Calculated properties

GGA-PBEsol run on InSc₄YN₆ (Pmmm) finished: transverse speed of sound in a polycrystal = 5.020 km/s, elastic Debye temperature = 723.4 K
MACE-MPA-0 (machine-learned potential) run on Pd₃AgCa₃Sr (Pmm2) finished: transverse speed of sound in a polycrystal = 1.827 km/s, elastic Debye temperature = 211.7 K
r²SCAN run on Al₄GaAs₂P₃ (I4̄m2) finished: transverse speed of sound in a polycrystal = 3.926 km/s, elastic Debye temperature = 467.7 K
PET-OMat-S (machine-learned potential) run on Rh₂PdNi₃Ca₆ (Immm) finished: transverse speed of sound in a polycrystal = 1.732 km/s, elastic Debye temperature = 213.2 K
PET-MAD-S 1.6 (machine-learned potential) run on In₃AgAu₂Y₂Ca (Imm2) finished: transverse speed of sound in a polycrystal = 1.847 km/s, elastic Debye temperature = 216.2 K
GGA-PBEsol run on B₅P₂As₂Sb (R3m) finished: transverse speed of sound in a polycrystal = 5.139 km/s, elastic Debye temperature = 705.2 K
GGA-PBEsol run on Sr2ScIn3O8 (Cm) finished: transverse speed of sound in a polycrystal = 3.251 km/s, elastic Debye temperature = 458.6 K
PET-OMat-S (machine-learned potential) run on TaGeAs (P3₂12) finished: transverse speed of sound in a polycrystal = 2.477 km/s, elastic Debye temperature = 321.9 K
r²SCAN run on GaAg₂EuGe (I4mm) finished: transverse speed of sound in a polycrystal = 1.982 km/s, elastic Debye temperature = 239.9 K
GGA-PBEsol run on Rb4NaInLi2Te4 (I-42m) (remark: doubtful) finished: transverse speed of sound in a polycrystal = 0.949 km/s, elastic Debye temperature = 97.51 K
PET-OMat-S (machine-learned potential) run on Ir₂SbAsS₂ (P2₁) finished: transverse speed of sound in a polycrystal = 2.969 km/s, elastic Debye temperature = 375.1 K
SevenNet-l3i5 (machine-learned potential) run on BiAl₂SbO₈ (Immm) finished: transverse speed of sound in a polycrystal = 3.836 km/s, elastic Debye temperature = 570.5 K
GGA-PBEsol run on Ba4Zn3Bi3 (Cm) finished: transverse speed of sound in a polycrystal = 1.306 km/s, elastic Debye temperature = 134.8 K
HSEsol run on RuSrO₃ (P2₁/m) finished: transverse speed of sound in a polycrystal = 3.500 km/s, elastic Debye temperature = 506.2 K; vs lab value: RuSrO3 (Pnma): transverse speed of sound = 3.08 km/s (at 97% of the theoretical density, at room temperature, by ultrasonic pulse-echo, on a sintered polycrystal), Debye temperature = 413 K (polycrystal, calorimetric, T^3 term of the low-temperature specific heat)
GGA-PBEsol run on ZnCd₃Te₃Se (Cm) finished: transverse speed of sound in a polycrystal = 1.698 km/s, elastic Debye temperature = 181.2 K
MACE-MPA-0 (machine-learned potential) run on HfAg₂Cs₂Se₂S₂ (C2) finished: transverse speed of sound in a polycrystal = 1.543 km/s, elastic Debye temperature = 160.9 K
GGA-PBEsol run on Al₃Fe₂Ce (P6/mmm) (remark: not the ground state) finished: transverse speed of sound in a polycrystal = 3.298 km/s, elastic Debye temperature = 432.4 K